DFT results

According to DFT-LDA, an ultrathin sheet of rhombohedral CeO$_{2}$S$_{2}$Zr [R3m, no. 160] (1 layer) (remark: doubtful) has a conduction band minimum below the vacuum level of 6.54 eV.
According to optB86b-vdW, CuAuI2 [Pccm] has a formation energy per atom of 0.02 eV per atom.
According to PET-OMAD-S (machine-learned potential), rutile-type zinc fluoride (+2% biaxial strain in the (001) plane) has a strain-induced change in total energy of 3.552 meV atom⁻¹ and a mean in-plane stress (negative in compression) of 2.371 GPa.
At the r2SCAN+rVV10 level, parascandolaite (potassium magnesium fluoride) (+1.6% biaxial strain in the (001) plane) shows a calculated direct band gap of 8.500 eV.
At the r2SCAN meta-GGA level, orthorhombic B$_{4}$Nb$_{2}$Ti [Immm, no. 71] shows a formation energy per atom of -0.95 eV per atom.
At the r2SCAN meta-GGA level, Na4Sn4(C2O4)3F6 [P-1] shows a calculated Kane energy at the minimum direct band gap of 0.00 eV.
According to r2SCAN+rVV10, EuCO3 [Pmmn] has a net spin moment of 1.40 μB per atom.
According to PBE+D3(BJ), GeSSe [P-3m1] (+1.5% biaxial strain in the (0001) plane, other dimensions held) has an average nearest-neighbor distance ⟨d$_{NN}$⟩ of 2.510 Å, a shortest Se–neighbor distance in the first coordination shell of 2.557 Å and a distance from selenium to the furthest atom in its first coordination sphere of 2.557 Å.
According to r2SCAN meta-GGA, the (01-12) surface of CsAc2Te3 [P-3m1] has a workfunction of 2.51 eV.
According to DFT-LDA, rock-salt SnSe [Fm-3m] has a bulk modulus K of 60 GPa. Experiment gives SnSe (alpha-SnSe, GeS type, orthorhombic Pnma) a bulk modulus of 31.1 GPa (synchrotron powder XRD in DAC).
According to r2SCAN+rVV10, ScCBr [C2/m] has a formation energy per atom of -1.19 eV per atom.
According to DFT (PBEsol), tetragonal AsB$_{2}$Sb [P$\bar{4}$m2, no. 115] (at 8 GPa) has a unit cell dimension a of 3.465 Å, a c-axis length of 4.927 Å, a mass density of 6.127 g/cm^3, an average nearest-neighbor distance ⟨d$_{NN}$⟩ of 2.098 Å, a shortest Sb–neighbor distance in the first coordination shell of 2.188 Å and a distance from antimony to the furthest atom in its first coordination sphere of 2.188 Å.
At the HSE06 hybrid DFT level, B3O4NH2 [C2] shows a volume of 6.3 Å³ per atom.
According to r2SCAN meta-GGA, monoclinic silver chromium thiophosphate [P2/c, no. 13] has a calculated energy band gap of 1.58 eV. In the lab, AgCrP2S6 (P2/c) shows an optical gap of 1.32 eV (300 K, absorption onset from transmission and reflection).
According to r2SCAN+rVV10, trigonal I$_{7}$Rh$_{3}$Se [P3m1, no. 156] has a mass density of 6.50 g/cm^3, an energy above the convex hull of competing phases of 36 meV atom⁻¹ and an E$_{coh}$ of 3.10 eV per atom.
According to r2SCAN meta-GGA, trigonal ordered Ga$_{0.5}$Al$_{0.5}$N [P3m1, no. 156] has a calculated direct band gap of 3.376 eV.
At the DFT (PBE) level, the neutral F$_\text{i}$ defect in rhombohedral ordered Al$_{0.5}$Ga$_{0.5}$F$_{3}$ [R$\bar{3}$, no. 148] (32-atom cell) (remark: doubtful) shows a total magnetization of the cell of 1 μB.
According to r2SCAN+rVV10, MgZn(OH)4 [P-3m1] has a mass density of 3.33 g/cm^3, an energy above the convex hull of competing phases of 9 meV atom⁻¹ and an E$_{coh}$ of 4.01 eV per atom.
According to r2SCAN meta-GGA, cubic Co$_{4}$GeMn$_{3}$ [Im$\bar{3}$m, no. 229] has a mass density of 8.53 g/cm^3, an E$_{coh}$ of 4.24 eV per atom and an electronic DOS g(E$_{F}$) of 0.46 per eV per atom.
At the r2SCAN meta-GGA level, Nb3Sb [Pm-3n] shows a volume of 18.4 Å³ per atom. Experimentally, it has a volume of 18.19 Å³/atom (diffraction).
At the r2SCAN meta-GGA level, Sr3(SeO3)2Cl2 [C2] shows a calculated E$_{g}$ (direct) of 4.70 eV.
At the DFT (PBEsol) level, wurtzite MgS [P63mc] shows a calculated energy band gap of 3.32 eV.
At the r2SCAN meta-GGA level, tetragonal Al$_{7}$Ba$_{2}$Pd [P4mm, no. 99] shows a formation energy per atom of -0.39 eV per atom.
At the r2SCAN+rVV10 level, a sheet of TiPtSe2Te2 [Pm] (2 layers) shows a N(E) within ~0.2 eV of E$_{F}$ of 0.203 states/eV per atom.